Mo₂NbTi [Cmmm] by PET-OMAD-S (machine-learned potential) => cell volume per atom 15.8 A^3/atom
Br₂CsRb [R3̄m] by DFT-HSE06 => calculated energy band gap 5.53 eV
rock salt scandium monoarsenide [Fm3̄m] by DFT-PBE => formation energy -1.38 eV per atom [measured: formation enthalpy -65.2 kcal/mol (NaCl structure)]
Hf2BSe [P63/mmc] by DFT-PBE => mass density 10.89 g/cm3, energy above the convex hull of competing phases -75 meV per atom, crystal binding energy relative to isolated atoms 6.47 eV per atom, N(E_F) 0.44 per eV per atom
AsIrSc [Pnma] by DFT-r2SCAN => mass density 10.51 g/cm3, energy above the convex hull of competing phases 28 meV per atom, crystal binding energy relative to isolated atoms 5.73 eV per atom, N(E_F) 0.52 per eV per atom
InNi₂Sb [P6̄m2] by phonons alone in PBEsol, at 300 K => 300 K mean free path of conduction electrons 13.0 nm
Cu₂Ga₄Mo [I4/mmm] by PBEsol with the coupling to phonons => Sommerfeld coefficient 6.38 mJ/(mol K²)
Cs2LiTl2Cl5 [I-4m2] by DFT-HSE06 => calculated lowest direct bandgap 4.85 eV
WC-type molybdenum mononitride by DFT-r2SCAN => shear modulus G 180.1 GPa, E 465 GPa [measured: MoN (P63mc): shear modulus 190 GPa (ultrasonic sound velocities)]
AgMg₂Rh [Fm3̄m] by PET-OMAD-S (machine-learned potential) => VRH shear modulus G 21.15 GPa, Hill-averaged Young's modulus 59.02 GPa, maximum phonon frequency at Γ (simulation cell) 290.6 cm⁻¹, energy of mixing ΔE_mix (reference states: MgRh and MgAg, both in space group Pm3̄m) -19.17 meV per atom, Hill-averaged Poisson ratio 0.395
solid solution of 50 mol% GaP in GaAs, Zn-doped at a level of 10^17.45 cm⁻³, grown under hydrogen (10^−1 bar, 550 °C, anion share 0.57) and thermally annealed at 550 °C by r²SCAN => log10 p (cm^-3) 17.40, decimal logarithm of the solubility in atoms per cubic centimetre 19.96, solute supersaturation Δμ -0.841 eV
CsAgCu2Se2 [P-31m] by DFT-PBE => net magnetization 0.00 μB/atom
BeHg₃S₆Zn₂ [Cm] by DFT-PBEsol => harmonic mean of the directional hole effective masses 0.249 m₀
BLi₂N₃Sr₂ [R3̄m] by r²SCAN+rVV10 => mass density 3.54 g/cm3, crystal binding energy relative to isolated atoms 4.42 eV per atom
α-lithia by DFT (LDA) => lowest ω_opt(Γ) (< 0 if imaginary) 477.6 cm⁻¹
GeHf₂O₆ [Imm2] by DFT-r2SCAN => net magnetization 0.00 μB/atom